First-principles data

According to PBEsol, hexagonal ZrO (P-62m) has a cell volume per atom of 13 A^3/atom. In experiments on ZrO (Fm-3m), the volume is 12.33 Å³/atom (diffraction). According to r2SCAN+rVV10, WS2(0001) covered by RhF3(01-12) has a separation work of 0.34 J/m², a shortest interfacial contact distance of 2.69 angstrom and a dipole potential step across the interface of 2.18 eV. According to r2SCAN+rVV10 with HSE06 band edges, V(110)/polar orthorhombic hafnia-type HfO2(100) has a barrier height Φ_Bn of 1.51 eV. At the HSE06 level, ZnO (P3m1) (under biaxial strain of -1.2% in the (0001) plane) shows a perpendicular strain ε_⊥ along the (0001) normal of 1.010 %. According to r2SCAN, Ta4AlC2S (P-6m2) has a G of 122 GPa, a Young modulus of 306 GPa, a transverse contraction ratio of 0.25, a volumetric mass density of 12 g/cm^3, a bulk modulus under hydrostatic loading of 206 GPa and a universal anisotropy index (5G_V/G_R + K_V/K_R − 6) of 0.35. At the r2SCAN level, PtRh2S4 (Fd-3m) shows a Drude plasma energy ħΩ_p of 3.14 eV, an rms electron group velocity at E_F of 3.53 ×10⁵ m/s and a ρλ of 19.9 ×10⁻¹⁶ Ω m². At the r2SCAN+U+rVV10 level, RbSrFeBr5 (C2/c) shows an average QTAIM charge of Rb of 0.87 e, an average QTAIM charge of Sr of 1.59 e, an average QTAIM charge of Fe of 1.22 e and an average QTAIM charge of Br of -0.74 e. According to r2SCAN0, YbB6 (Pm-3m) has a theoretical smallest valence-to-conduction band separation at the same k-point of 0.52 eV. In experiments on it, the band gap is 0.32 eV (cubic hexaboride (CsCl-type arrangement), single crystal, 30 K, ARPES with K-dosing and non-parabolic dispersion fits). At the r2SCAN level, IrPd5 (Cmmm) shows an absorption cross section per unit volume of a small sphere in water from 400 to 700 nm of 11 μm²/μm³ and an absorption cross section per unit volume of a small sphere in water from 700 to 1350 nm of 2.2 μm²/μm³. According to r2SCAN, a Li2PtIn(1 1 0) slab (F-43m) (top layer Li2PtIn, then Li2PtIn) has a specific surface energy of 0.9 J/m². At the PET-OMat-S (machine-learned potential) level, SrMnGe (P4/nmm) shows a highest phonon frequency at q = 0 for the cell used in the calculation of 264.4 1/cm. According to r2SCAN+rVV10, Cs4PbCl6 (R-3c) has a pressure derivative of the band gap of -64.3 meV/GPa, a theoretical change in band gap per unit volumetric strain of 1.05 eV, a theoretical slope of the minimum direct gap vs. ln(V/V_0) of 0.96 eV and a bulk modulus under hydrostatic loading of 16.3 GPa. In experiments on Cs4PbCl6 (R-3c), the bulk modulus is 13.2 GPa (trigonal phase I, single crystal, 300 K, high-pressure single-crystal X-ray diffraction). According to r2SCAN, YHfCu (I4/mmm) has an electric field gradient V_zz at Y of 1.24 ×10²¹ V/m², an asymmetry parameter of the electric field gradient at Y of 0.00, an electric field gradient V_zz at Hf of -28.8 ×10²¹ V/m², an asymmetry parameter of the electric field gradient at Hf of 0.57, a size of the Hf NMR quadrupolar coupling C_Q of 2346 MHz and a position of the highest-frequency peak in the hafnium NQR spectrum of 486 MHz. At the r2SCAN level, ThCr2Si2-type BaRh2As2 shows a ρ (I ∥ a) at 300 K of 37 μΩ-cm and a resistivity ρ_c at T = 300 K of 44 μΩ-cm. At the r2SCAN level, Sr2TiPd3As4 (P-4m2) shows a size of the Ti NMR quadrupolar coupling C_Q of 11.4 MHz and a position of the highest-frequency peak in the titanium NQR spectrum of 2.44 MHz. According to HSE06 with spin–orbit coupling, mobile holes (h⁺) in Nb2Se9 (P-1) has a thermoelectric power (TEP) at 600 K with doping of 1e+18 per cubic centimetre of 727 μV/K, a thermoelectric power (TEP) at 600 K with doping of 1e+19 per cubic centimetre of 528 μV/K, a thermoelectric power (TEP) at 600 K with doping of 1e+20 per cubic centimetre of 331 μV/K and a thermoelectric power (TEP) at 600 K with doping of 1e+21 per cubic centimetre of 142 μV/K. At the r2SCAN level, Mg2CuGa6 (C2/m) shows a size of the Cu NMR quadrupolar coupling C_Q of 4.82 MHz and a position of the highest-frequency peak in the copper NQR spectrum of 2.41 MHz. According to r2SCAN, YTi4Co5 (P4/mmm) has a ħω_p (intraband, unscreened) of 3.65 eV, a minimum Drude plasma frequency over polarization directions of 2.80 eV, a lowest bulk plasmon energy of 14.97 eV, a solar absorptance at zero transmittance of 48 %, a daylight transmittance of a 10 nm film of 20 % and a width of the photon-energy range with hyperbolic dispersion of 0.00 eV. According to r2SCAN, TaVRu2 (P4/mmm) has a V–Ru nearest-neighbor distance of 2.54 angstrom and a Ta–Ru nearest-neighbor distance of 2.81 angstrom. At the r2SCAN level, tetragonal BaNi2As2 (I4/mmm) shows an absorption cross section per unit volume of a small sphere in water from 400 to 700 nm of 24 μm²/μm³ and an absorption cross section per unit volume of a small sphere in water from 700 to 1350 nm of 13 μm²/μm³. At the r2SCAN level, Ti4ZnInC2 (P-6m2) shows a real part of the relative permittivity at 633 nm of 7.1 and an imaginary permittivity ε″ at 633 nm of 15. At the r2SCAN level, BaInIO6 (P312) (300 K) shows a cubic anharmonic force as a percentage of the harmonic force at classical thermal displacements of 14, a percent of heat-carrying phonon scattering due to four-phonon processes of 8 and a 100 × κ_C/(κ_P + κ_C) of 3. According to Boltzmann transport at a constant relaxation time (r2SCAN's bands fitted to HSE06's, with spin-orbit coupling), stannite-type Cu2CdSiTe4 (temperature: 600, bands: hse06, doping: 19) has a Seebeck coefficient at 600 K and an electron concentration of 10¹⁹ cm⁻³ in the constant relaxation time approximation of -287 μV/K, a conductivity mass of electrons (n = 10¹⁹ cm⁻³, T = 600 K) of 0.25 mₑ, a Fermi surface complexity factor at an electron concentration of 10¹⁹ cm⁻³ and 600 K of 2.5, a (S²σ)_max for electron doping (CRTA, τ = 10 fs, T = 600 K) of 14.8 μW/(cm K²), a maximum n-type power factor along the best axis at 600 K (τ = 10 fs) of 16.9 μW/(cm K²) and an n-type PF_best/PF_worst at 600 K and the optimal doping for the best axis of 1.6. At the r2SCAN level, CrFeP (Pnma) shows a magnetic transition temperature (MFA) of 1300 K, a Curie-Weiss temperature θ_CW of -1280 K and a bandwidth of spin-wave excitations of 284 meV. At the r2SCAN level, the Ge(111)–NbB2 interface shows an interface energy of 1.33 J/m². At the r2SCAN level, Sr3CaMn2O5S2 (I-4m2) shows a m_h* (ab plane) of 11 mₑ. At the HSE06 level, ZrGeTe3Se (Cmc21) shows a theoretical smallest valence-to-conduction band separation at the same k-point of 1.07 eV, a theoretical band gap with SOC of 0.85 eV and a theoretical direct band gap with SOC of 0.99 eV. At the r2SCAN level, a EuSi2(0 0 1) slab (I41/amd) (top layer a half-occupied layer of Si, then a half-occupied layer of Si and Eu) shows a specific surface energy of 1.2 J/m². At the r2SCAN level, GdNi2SiH (Cmcm) shows a Drude plasma energy ħΩ_p of 3.45 eV, an rms electron group velocity at E_F of 4.29 ×10⁵ m/s, a ρλ of 18.5 ×10⁻¹⁶ Ω m², a minimum plasma frequency of 2.46 eV, a plasma frequency along the direction where it is highest of 4.08 eV and an electrical resistivity times electron mean free path (ρ·λ) for transport along the best axis of 14.4 ×10⁻¹⁶ Ω m². At the SevenNet-l3i5+D3(BJ) (machine-learned potential) level, dehydroxylated pyrophyllite (Al2Si4O11) (P-1) (-1.5% strain applied along the [010] axis) shows a lowest Γ-point phonon frequency excluding acoustic modes (imaginary reported as negative) of 40.68 1/cm. According to r2SCAN with HSE06 band edges, Al_Si in Ca2ZrTiSi2O10 (P-1) has an unpaired electron number in the q = +2 state of 1, an unpaired electron number in the q = +1 state of 0.00, an unpaired electron number in the q = 0 state of 1 and an unpaired electron number in the q = -1 state of 0.00. At the r2SCAN level, SnTaS2 (P-6m2) shows an elastic constant C11 of 171 GPa, an elastic constant C12 of 53.1 GPa, an elastic constant C13 of 21.4 GPa, an elastic constant C33 of 186 GPa and an elastic constant C44 of 10.7 GPa.